Calculated properties

| crystal | symmetry | system | experiment | method | remark | result |
|---|---|---|---|---|---|---|
| Cl4OSi4 | P2/m, #10 | start: r²SCAN | - | G₀W₀@r2SCAN | - | minimum direct band gap Eg (G0W0 on r2SCAN) 3.29 eV; direct QP gap minus fundamental QP gap (G_0W_0 from r2SCAN) 0.32 eV |
| AlB2-type VB2 | P6/mmm | at 5 GPa | - | PBEsol | - | C13 149.2 GPa; C33 540.1 GPa; C44 257.5 GPa; Poisson's ratio (Voigt–Reuss–Hill average) 0.172; longitudinal wave velocity of the polycrystalline aggregate 11.27 km/s; polycrystalline shear wave velocity 7.090 km/s |
| Pb2STe | P4/mmm, #123 | - | - | PBEsol | - | bulk modulus 52 GPa |
| CeThOsIr | Amm2 | - | - | r2SCAN | - | mass per unit volume 14.00 g cm⁻³; formation energy ΔEcp relative to the most competing phases 61 meV atom⁻¹; cohesion energy 6.89 eV/atom; density of states at the Fermi level 0.68 per eV per atom |
| B6MoTi2 | R-3m, #166 | - | - | PBE | - | V/N 8.6 Å^3/atom |
| Lu12Ni2Sn2Si | I4/mmm | no spin | - | r2SCAN | - | mass per unit volume 9.84 g cm⁻³; cohesion energy 4.68 eV/atom; density of states at the Fermi level 0.393 per eV per atom |
| rock-salt SSc | Fm-3m, #225 | uniaxial [110] strain of +2.25% | - | PBEsol | - | 300 K electron mean free path 2.977 nm |
| LiGe | I41/a | - | - | r2SCAN | only rough, in a semimetal | intermediate-to-maximum principal plasma frequency ratio 1 |
| MoO5P | P4/n, #85 | - | density = 4.06 g/cm³ (single crystal, directly measured density) | r2SCAN | - | mass per unit volume 4.18 g cm⁻³; formation energy ΔEcp relative to the most competing phases 12 meV atom⁻¹; cohesion energy 5.55 eV/atom |
| NaRbSe3Ti | C2/c, #15 | - | - | HSE06 | - | calculated smallest valence-to-conduction band separation at the same k-point 1.75 eV |
| Ca2O6PbW | C2/c, #15 | - | - | r2SCAN+U | - | mass per unit volume 6.51 g cm⁻³; formation energy ΔEcp relative to the most competing phases 87 meV atom⁻¹ |
| NaGdS2 | C2/m | - | NaGdS2 (R-3m): saturation moment per atom = 1.8 μB (powder, 0.5 K, SQUID magnetometry) | r2SCAN | the magnetic order is undecided | net spin moment 0.58 μB per atom |